When PbFeCl5 (C2/c, monoclinic) is calculated with r2SCAN+U+rVV10, the energy above hull is 111 meV/atom, the density is 3.28 g/cm³ and the formation energy with spin-orbit coupling is -1.041 eV/atom. In experiments on Ta3N5 (Cmcm), the density is 9.85 g/cm³ and the formation enthalpy is -849.8 kJ/mol (powder, high-temperature oxide melt drop solution calorimetry). When anosovite-type tritantalum pentanitride is calculated with r2SCAN meta-GGA, the energy above hull is 0.0 meV/atom, the cohesive energy is 7.25 eV/atom, the density is 9.95 g/cm³ and the formation energy with spin-orbit coupling is -1.268 eV/atom. When Mn3Sb4(N2H4)2(OH)2S8 (P-1, triclinic) is calculated with r2SCAN+rVV10, the energy above hull is 72 meV/atom, the cohesive energy is 3.59 eV/atom, the density is 3.65 g/cm³ and the formation energy with spin-orbit coupling is -0.545 eV/atom. When PrNdO2Cl2 (P4mm) is calculated with r2SCAN meta-GGA (remark: 4f levels left out), the energy above hull is 1 meV/atom and the density is 5.69 g/cm³. We ran r2SCAN+U on Fe5Sn(PO4)6 (R3, rhombohedral) and found that its energy above hull is 30 meV/atom, its density is 3.66 g/cm³ and its formation energy with spin-orbit coupling is -2.187 eV/atom. When La2AgF8 (C2/m, monoclinic) is calculated with r2SCAN meta-GGA, the energy above hull is 113 meV/atom, the cohesive energy is 5.14 eV/atom and the density is 4.90 g/cm³. In experiments on BiSeI (Pnma), the density is 7.16 g/cm³ (298 K, X-ray) and the formation enthalpy is -102.7 kJ/mol, or -0.3548 eV/atom (powder, 298 K, EMF of concentration cells). When BiSeI (P21/m) is calculated with r2SCAN+rVV10, the energy above hull is 8 meV/atom, the cohesive energy is 2.72 eV/atom, the density is 6.40 g/cm³ and the formation energy with spin-orbit coupling is -0.389 eV/atom. When CaZrI6 (C2/c) is calculated with r2SCAN+rVV10, the energy above hull is 5 meV/atom, the cohesive energy is 3.47 eV/atom, the density is 4.52 g/cm³ and the formation energy with spin-orbit coupling is -1.334 eV/atom.